{"formula": "SrRh2Ge2", "sg": "I4/mmm", "xc": "DFT (r2SCAN)", "bulk modulus [GPa]": 90}
{"formula": "HfSn2O6", "sg": "P-31m", "xc": "r2SCANh", "net moment [μB/atom]": 0.00}
{"formula": "face-centered cubic lithium metal", "xc": "rSCAN", "density of states within about 0.4 eV of the Fermi level [states/eV per atom]": 0.482, "shear modulus (Hill average) [GPa]": 5.42, "Young's modulus (Hill average) [GPa]": 14.23, "elastic constant C11 [GPa]": 15.13, "elastic constant C12 [GPa]": 11.43, "elastic constant C44 [GPa]": 10.71, "observed": "Li (Im-3m): Young's modulus 10.7 GPa (298 K, Hill average of elastic constants measured by nanoindentation); Li (phase not stated): shear modulus 4.24 GPa (83 K)"}
{"formula": "CeTh2O6", "sg": "I4/mmm", "case": "temperature: 300", "xc": "Boltzmann equation in PBEsol", "mean lattice thermal conductivity in PBEsol at 300 K [W/(m K)]": 10.6}
{"formula": "wurtzite AlP", "sg": "P63mc", "xc": "DFT (PBEsol)", "static permittivity": 10.7, "observed": "AlP (F-43m): static permittivity 9.8 (300 K)"}
{"formula": "BaPdSnBi", "sg": "Cmcm", "xc": "r2SCAN+rVV10", "net moment [μB/atom]": 0.00}
{"formula": "B2 ZrZn", "xc": "DFT (PBE)", "shear modulus [GPa]": 48, "Young's modulus [GPa]": 124}
{"formula": "hexagonal yttrium disilicide", "xc": "AM05", "density of states within about 0.4 eV of the Fermi level [states/eV per atom]": 0.521}
{"formula": "LuAgTe2", "sg": "P-421m", "xc": "DFT (r2SCAN)", "electronic permittivity": 9.98}
{"formula": "YPtSi", "sg": "P-6m2", "xc": "a learned potential, harmonic, on a structure that the potential relaxed and DFT didn't", "lowest optical phonon at Γ (negative if imaginary) by a learned potential [cm⁻¹]": -34, "highest phonon at Γ without the LO shift by a learned potential [cm⁻¹]": 372, "lowest phonon among the waves that double the cell (negative if imaginary) by a learned potential [cm⁻¹]": 24, "most imaginary phonon (negative, or 0 if there is none) by a learned potential [cm⁻¹]": -34, "top of the phonon spectrum by a learned potential [cm⁻¹]": 372}
{"formula": "ZrMoBr2Cl6", "sg": "P2", "xc": "r2SCAN+U+rVV10", "calculated band gap [eV]": 1.29}
{"formula": "strontium azide (Sr(N3)2)", "sg": "C2/m", "xc": "r2SCAN+rVV10", "energy of formation [eV/atom]": -0.25, "observed": "Sr(N3)2 (Fddd): formation enthalpy 8.8 kJ/mol (298 K)"}
{"formula": "AlTiTaO6", "sg": "P-421m", "xc": "DFT (r2SCAN)", "density [g/cm³]": 6.26, "energy above competing phases [meV/atom]": 25, "cohesive energy [eV/atom]": 6.92}
{"formula": "KFe2F6", "sg": "P-31c", "xc": "r2SCAN+U+rVV10", "largest atomic moment [μB]": 4.07, "magnetisation [T]": 0.00, "lead of parallel spins over the best other order [meV per magnetic atom]": -1}
{"formula": "ZrMn6Ge6", "sg": "Immm", "xc": "DFT (r2SCAN)", "density [g/cm³]": 7.69, "energy above competing phases [meV/atom]": 21, "cohesive energy [eV/atom]": 3.98, "states at Fermi level [per eV per atom]": 0.35}
{"formula": "InGa2N3", "sg": "P3m1", "xc": "hybrid DFT (HSE06)", "calculated band gap [eV]": 1.59}